hexagonal β-CuCNS by SevenNet-l3i5 (machine-learned potential) -> cell volume per atom 17.5 Å³/atom; vs experiment: CuCNS (Pbca): volume 16.53 Å³/atom (diffraction)
Cs1 K2 O5 Pu1 (space group Immm) by r2SCAN+U -> E_above_hull 0.0 meV per atom, density ρ 5.20 g/cm^3
Ge1 N4 Si1 Zn2 (space group P21), point defect C_N, 2a site (0.44, 0.87, 0.39), in equilibrium with the host's decomposition products by r2SCAN with HSE06 band edges -> E_form at the VBM (q = +3) 2.12 eV, E_form at the VBM (q = +2) 3.12 eV, E_form at the VBM (q = +1) 2.27 eV, E_form at the VBM (q = 0) 2.71 eV, E_form at the VBM (q = -1) 4.51 eV
Na1 O3 Os1 (space group Pnma) by r2SCANh -> isotropic modulus of rigidity 104 GPa, polycrystalline Young's modulus E 259 GPa, Poisson's ratio of a randomly oriented polycrystal 0.250, stiffness matrix element C11 310 GPa, stiffness matrix element C12 77.3 GPa, stiffness matrix element C13 153 GPa